First-principles data

| Compound | Symmetry | Method | Result | experimental value |
|---|---|---|---|---|
| SrAu9Bi2 | #166 | r2SCAN meta-GGA | E_above_hull 16 meV per atom; cohesive energy Ec 3.33 eV atom⁻¹; DOS at the Fermi level 0.36 per eV per atom; γ_bare 10.2 mJ/(mol K²); density 14.69 g/cm^3; E_form (SOC) -0.216 eV atom⁻¹ | - |
| Sc3Zr2 | #12 | r2SCAN meta-GGA | E_above_hull 36 meV per atom; cohesive energy Ec 4.67 eV atom⁻¹; DOS at the Fermi level 0.82 per eV per atom; γ_bare 9.70 mJ/(mol K²); density 4.36 g/cm^3 | - |
| La6CoPtAu2 | P21/c | r2SCAN meta-GGA | E_above_hull 62 meV per atom; cohesive energy Ec 4.68 eV atom⁻¹; DOS at the Fermi level 1.05 per eV per atom; γ_bare 24.7 mJ/(mol K²); density 8.10 g/cm^3; E_form (SOC) -0.605 eV atom⁻¹ | - |
| Pt2NbGe | #51 | r2SCAN meta-GGA | E_above_hull 58 meV per atom; cohesive energy Ec 5.99 eV atom⁻¹; DOS at the Fermi level 0.56 per eV per atom; γ_bare 5.28 mJ/(mol K²); density 13.9 g/cm^3; E_form (SOC) -0.546 eV atom⁻¹ | - |
| ScPd2Zn | P4/mmm | r2SCAN meta-GGA | E_above_hull 25 meV per atom; cohesive energy Ec 4.21 eV atom⁻¹; DOS at the Fermi level 0.29 per eV per atom; γ_bare 2.72 mJ/(mol K²); density 8.47 g/cm^3 | - |
| HfZr4Ag | #123 | r2SCAN meta-GGA | E_above_hull 61 meV per atom; cohesive energy Ec 5.34 eV atom⁻¹; DOS at the Fermi level 1.12 per eV per atom; γ_bare 15.84 mJ/(mol K²); density 8.18 g/cm^3; E_form (SOC) -0.005 eV atom⁻¹ | - |
| Ag2MgInSe4 | I-4 | r²SCAN+rVV10 | E_above_hull 92 meV per atom; cohesive energy Ec 3.25 eV atom⁻¹; DOS at the Fermi level 0.78 per eV per atom; γ_bare 14.80 mJ/(mol K²); density 5.21 g/cm^3 | - |
| Zr3Ru4In | #166 | r2SCAN meta-GGA | E_above_hull 0.0 meV per atom; cohesive energy Ec 6.21 eV atom⁻¹; DOS at the Fermi level 0.45 per eV per atom; γ_bare 8.48 mJ/(mol K²); density 9.68 g/cm^3 | - |
| Ta2Nb8Rh | #12 | r2SCAN meta-GGA | E_above_hull 40 meV per atom; cohesive energy Ec 6.72 eV atom⁻¹; DOS at the Fermi level 0.96 per eV per atom; γ_bare 24.9 mJ/(mol K²); density 10.39 g/cm^3; E_form (SOC) -0.102 eV atom⁻¹ | - |
| orthorhombic La-123 (Ba2LaCu3O7) | - | r2SCAN meta-GGA | E_above_hull 5 meV per atom; cohesive energy Ec 5.07 eV atom⁻¹; DOS at the Fermi level 0.23 per eV per atom; γ_bare 7.0 mJ/(mol K²); density 6.64 g/cm^3 | - |
| Ca2GaSbP | #11 | r²SCAN+rVV10 | E_above_hull 120 meV per atom; cohesive energy Ec 3.68 eV atom⁻¹; DOS at the Fermi level 0.38 per eV per atom; γ_bare 4.50 mJ/(mol K²); density 3.77 g/cm^3; E_form (SOC) -0.924 eV atom⁻¹ | - |
| CeCoSi | #129 | r2SCAN meta-GGA | E_above_hull 0.0 meV per atom; cohesive energy Ec 5.10 eV atom⁻¹; DOS at the Fermi level 0.89 per eV per atom; γ_bare 6.27 mJ/(mol K²); density 6.77 g/cm^3 | Sommerfeld coefficient 23.91 mJ/(mol K²) (in the antiferromagnetic phase, below 6 K, from the heat capacity, on a polycrystal) |
| Sc2CoSn2 | #72 | r2SCAN meta-GGA | E_above_hull 90 meV per atom; cohesive energy Ec 4.33 eV atom⁻¹; DOS at the Fermi level 0.48 per eV per atom; γ_bare 5.60 mJ/(mol K²); density 6.05 g/cm^3; E_form (SOC) -0.474 eV atom⁻¹ | - |
| La2Ag2Si3 | #63 | r2SCAN meta-GGA | E_above_hull 31 meV per atom; cohesive energy Ec 4.55 eV atom⁻¹; DOS at the Fermi level 0.22 per eV per atom; γ_bare 3.57 mJ/(mol K²); density 6.39 g/cm^3 | - |
| CuAgIn4 | #140 | r2SCAN meta-GGA | E_above_hull 40 meV per atom; cohesive energy Ec 2.76 eV atom⁻¹; DOS at the Fermi level 0.33 per eV per atom; γ_bare 4.68 mJ/(mol K²); density 8.24 g/cm^3 | - |
| Y4FeGa12 | #229 | r2SCAN meta-GGA | E_above_hull 21 meV per atom; cohesive energy Ec 3.80 eV atom⁻¹; DOS at the Fermi level 0.26 per eV per atom; γ_bare 10.5 mJ/(mol K²); density 6.62 g/cm^3 | - |
| yttrium palladium borocarbide (YPd2B2C) | #139 | r2SCAN meta-GGA | E_above_hull 64 meV per atom; cohesive energy Ec 5.94 eV atom⁻¹; DOS at the Fermi level 0.47 per eV per atom; γ_bare 6.66 mJ/(mol K²); density 7.33 g/cm^3 | - |
| La6InSb | P4/mmm | r2SCAN meta-GGA | E_above_hull 51 meV per atom; cohesive energy Ec 4.12 eV atom⁻¹; DOS at the Fermi level 1.19 per eV per atom; γ_bare 22.40 mJ/(mol K²); density 6.92 g/cm^3; E_form (SOC) -0.550 eV atom⁻¹ | - |
| Ni3Zn2 | #166 | r2SCAN meta-GGA | E_above_hull 87 meV per atom; cohesive energy Ec 3.50 eV atom⁻¹; DOS at the Fermi level 0.65 per eV per atom; γ_bare 7.60 mJ/(mol K²); density 8.97 g/cm^3 | - |
| BiCu6O8 | #225 | r²SCAN+U | E_above_hull 64 meV per atom; DOS at the Fermi level 0.05 per eV per atom; γ_bare 1.6 mJ/(mol K²); density 5.88 g/cm^3; E_form (SOC) -0.793 eV atom⁻¹ | - |
| MgNi3Ga2 | P6/mmm | r2SCAN meta-GGA | E_above_hull 47 meV per atom; cohesive energy Ec 3.88 eV atom⁻¹; DOS at the Fermi level 0.30 per eV per atom; γ_bare 4.26 mJ/(mol K²); density 6.57 g/cm^3 | - |
| La3Pt4Zn4 | #71 | r2SCAN meta-GGA | E_above_hull 0.0 meV per atom; cohesive energy Ec 4.64 eV atom⁻¹; DOS at the Fermi level 0.49 per eV per atom; γ_bare 12.6 mJ/(mol K²); density 10.79 g/cm^3; E_form (SOC) -0.937 eV atom⁻¹ | - |
| Mg3AuZn | #74 | r2SCAN meta-GGA | E_above_hull 101 meV per atom; cohesive energy Ec 2.28 eV atom⁻¹; DOS at the Fermi level 0.36 per eV per atom; γ_bare 4.20 mJ/(mol K²); density 5.54 g/cm^3; E_form (SOC) -0.286 eV atom⁻¹ | - |
| Sc2FeIn8 | #123 | r2SCAN meta-GGA | E_above_hull 33 meV per atom; cohesive energy Ec 3.16 eV atom⁻¹; DOS at the Fermi level 0.41 per eV per atom; γ_bare 10.6 mJ/(mol K²); density 7.29 g/cm^3 | - |